Simulation summary

Crystal, Symmetry, System, Functional, Remark, Result, measured
WC, P4/nmm, (100) in-plane biaxial strain of +2.25%, r²SCAN, -, unit-cell parameter c 4.660 Å; density 15.06 g/cm³; average nearest-neighbor distance 2.178 Å; minimum first-shell coordination distance d_min of W 2.178 Å; longest center-to-vertex distance in the W coordination polyhedron 2.369 Å; lattice strain Δd/d_0 of the (100) planes -1.500 %, "unstrained WC (P-6m2): density = 15.8 g/cm³ (ceramic, sintered)"
MgSn₂O₃, C2/m, (001) in-plane biaxial strain of -2%, DFT-LDA, -, directionally averaged hole effective mass (harmonic mean) 0.996 m0, -
BeGaNS, P3m1, -, r²SCAN, -, optical dielectric constant calculated with r2SCAN 5.46, -
HgCdSe2, R3m, -, r²SCAN+rVV10, -, atomic volume 28.7 Å³/atom, -
SrBON, P2₁/c, -, r²SCAN, -, bulk modulus B 85 GPa, -
MnWO4(SeO3), P-3, -, r²SCAN+U+rVV10, -, density 5.64 g/cm³; E_compound − E_competing phases 68 meV per atom, -
a-Sn₀.₄₂Ga₀.₃₈Zn₀.₂O₁.₆₁, -, -, r²SCAN+rVV10, a learned potential made the glass, harmonic heat capacity at 500 K 0.504 J g⁻¹ K⁻¹; harmonic heat capacity at 600 K 0.521 J g⁻¹ K⁻¹, -
WTe₂, Cmce, -, HSE, -, calculated band gap 0.00 eV, "WTe2 (1T', 6-layer polytype): band gap = 0.06 eV (quantum spin Hall monolayer on bilayer graphene/6H-SiC, scanning tunneling spectroscopy)"
InGaZnO₄, P2/m, "substitutional aluminum on the zinc site next to substitutional nitrogen on the oxygen site, chemically ordered alloy", HSE, Al_Zn–N_O(+5) has rearranged away from the named sites; Al_Zn–N_O(+5) may not be converged; the host may rearrange around Al_Zn–N_O(+5), μ_spin(q = +5) 1 Bohr magnetons, -
Rh₄IrAl₅, P4/mmm, -, r²SCAN, -, first-neighbor distance r(Rh–Al) 2.58 Å; first-neighbor distance r(Ir–Al) 2.59 Å, -
MgAgGa₄, P2/m, -, r²SCAN, -, width of the energy range where the principal components of Re ε differ in sign 0.00 eV; interband ε_2 averaged over 800–2500 nm 64, -
LaMgFeAl2, P4/mmm, -, r²SCAN, -, La 5d electron count per atom (filled states) 2.6; occupied La 5d band centre relative to E_F -1.99 eV; La 4f electron count per atom (filled states) 0.1; occupied La 4f band centre relative to E_F -1.39 eV; Fe 3d electron count per atom (filled states) 7.1; occupied Fe 3d band centre relative to E_F -2.25 eV, -
langasite Ba₃Co₃(TeO₆)(PO₄)₂, -, evaluated at temperature T = 300 K, r²SCAN+U, -, lattice component of thermal conductivity (κ_l) 1.5 W/(m K); lattice thermal conductivity κ_l in the absence of isotopic disorder 1.5 W/(m K); lattice thermal conductivity of a polycrystal with 100 nm grains 1.2 W/(m K); lattice contribution to the thermal diffusivity 0.71 mm²/s; C_V 2.11 MJ/(m³ K); heat-capacity-weighted anharmonic linewidth-to-frequency ratio in percent 4.4, -
Zn₂OS, Pmmn, -, r²SCAN+rVV10, -, directionally averaged hole effective mass (harmonic mean) 0.589 m0, -
LaIrSb, I4₁md, -, r²SCAN+rVV10, -, CIELAB lightness L* 74; a* 1; CIELAB b* 8; C* (CIELAB color) 8, -
YZrF₇, P2₁, -, r²SCAN, -, r2SCAN band gap without spin-orbit coupling 6.87 eV, -
IrF₃, R3̄c, copper interstitial, r²SCAN with HSE06 band edges, -, ε(+/0) − E_v 1.92 eV; E_c − ε(+/0) 1.31 eV; ε(0/−) − E_v 2.26 eV; E_c − ε(0/−) 0.97 eV, -
Ti₁₂SnSb₃, Pmmm, -, r²SCAN, -, total spin magnetization with SOC 10.92 μB per formula unit, -
MnCu₃, I4/mmm, (114) surface, r²SCAN, -, E_surf 1.53 J m⁻², -
La₆NiAg, I4/mmm, -, r²SCAN, "metallic, and in good metals electrons carry most of the heat", B/G 2.25; v_l 2.94 km/s; transverse sound velocity 1.55 km/s; average speed of sound 1.74 km/s; θ_D 163 K; lower limit of lattice thermal conductivity 0.34 W/(m K), -
Li2GaAlTe4, I-4, -, r²SCAN+rVV10, -, size of the Al NMR quadrupolar coupling C_Q 0.724 MHz; highest-frequency Al NQR line 0.217 MHz; principal component of the electric field gradient at the tellurium site -33.2 ×10²¹ V/m²; tellurium electric field gradient (EFG) asymmetry parameter 0.88, -
KSr₂SbCl₈, P2/m, -, r²SCAN+rVV10, -, K 3p electron count per atom (filled states) 6.0; normalized first moment of the occupied K 3p projected density of states about the VBM -11.59 eV; Sb 5s electron count per atom (filled states) 2.0; normalized first moment of the occupied Sb 5s projected density of states about the VBM -6.97 eV; Sb 5p electron count per atom (filled states) 1.9; Cl 3p electron count per atom (filled states) 5.7, -
NiPd₂Zn₃, P4/mmm, -, r²SCAN, -, electronic DOS at the Fermi energy 0.31 per eV per atom, -
BiSb₃Te₆, R3m, -, r²SCAN+rVV10, -, shear modulus μ 19.8 GPa; Young's modulus of elasticity 48.9 GPa; Poisson ratio 0.23; density 6.66 g/cm³; bulk modulus (K) 28.2 GPa; elastic anisotropy (universal index) 1.7, "BiSb3Te6 (alloy, R-3m): bulk modulus = 39 GPa (ultrasonic pulse-echo); Bi0.5Sb1.5Te3 (alloy, R-3m): shear modulus = 21.1 GPa (initial sample before powdering, 4 mass% excess Te, ultrasonic), Young's modulus = 48 GPa (polycrystal, ball milled, spark plasma sintered, grain size about 0.5 um, PEM), Poisson's ratio = 0.28 (polycrystal, melt spun, plasma activated sintered)"